1. AgCuSb (space group F-43m): hybrid DFT (HSE06) near-Fermi-level density of states (DOS, window half-width ≈ 0.4 eV) 0.329 states/eV per atom
2. hexagonal Ru(10-10) covered by orthorhombic SrZrO3(101): r²SCAN+rVV10 (remark: it rests on a soft mode; this method missed its lab check) static dielectric constant ε⊥ of the film perpendicular to its plane 32.4
3. Ba3IrN3 (space group P6_3/m): DFT (r2SCAN) logarithmic derivative of the magnetic moment with respect to volume 1.49, bulk modulus B 56.7 GPa
4. (010) Ga5AlP4As2 surface (space group Cm), 5.8 Å thick film: r²SCAN+D3(BJ)-ATM (remark: doubtful: it includes the strain energy of another functional's geometry) surface energy σ 0.97 J m-2
5. RbBaCrO4 (space group Pnma): r²SCAN+U occupation n_4p per Rb atom 6.0, Rb 4p-band center vs. VBM (occupied states) -11.25 eV, occupation n_5p per Ba atom 5.9, Ba 5p-band center vs. VBM (occupied states) -12.57 eV, occupation n_3d per Cr atom 4.0, Cr 3d-band center vs. VBM (occupied states) -5.14 eV
6. niobium phosphide (space group R3m): r²SCAN-L atomic volume 16.2 Å³ per atom
7. RbKPtC2 (space group P3m1): DFT (r2SCAN) VB1–VB2 splitting 0.00 eV
8. Mn2AuCuN (space group P4/mmm): BEEF-vdW theoretical bandgap energy 0.00 eV
9. GaAl(BO3)2 (space group R-3), holes: HSE06 + SOC 900 K Seebeck coefficient when doped to 1e+18 carriers per cubic centimeter 857 μV/K, 900 K Seebeck coefficient when doped to 1e+19 carriers per cubic centimeter 658 μV/K, 900 K Seebeck coefficient when doped to 1e+20 carriers per cubic centimeter 461 μV/K, 900 K Seebeck coefficient when doped to 1e+21 carriers per cubic centimeter 268 μV/K
10. Fr2CoO3 (space group Cmcm): hybrid DFT (HSE06) theoretical bandgap energy 3.00 eV
11. WMo3Se8 (space group Imm2), neutral Mo_i center, 24 atoms per supercell: hybrid DFT (HSE06) theoretical largest energy gap near the Fermi level 0.488 eV, theoretical HOMO-LUMO gap 0.000 eV
12. IrSbAs (space group P2_1/c): DFT (r2SCAN) VB1–VB2 splitting 0.58 eV
13. Y2Rh5Zn5 (space group Pmmm): DFT (r2SCAN) maximum ρλ over the transport axes 27.3 ×10⁻¹⁶ Ω m²
14. CaCd2Sb2 (space group P-3m1): vdW-DF-cx atomic volume 28.4 Å³ per atom [measured: volume 28.44 Å³/atom (diffraction)]
15. Cs2Cd2O3 (space group P2_1/c), neutral V_Cd center, Cd-rich limit: DFT (r2SCAN) formation enthalpy 3.56 eV
16. amorphous Hf65Si19Ba16 oxide: r²SCAN+rVV10 (remark: a learned potential made the glass) material density 7.217 g/cm3, elastic modulus 95.416 GPa, average cation coordination number 5.943, average bond length d_avg 2.182 Å, energy of formation ΔEf -3.528 eV per atom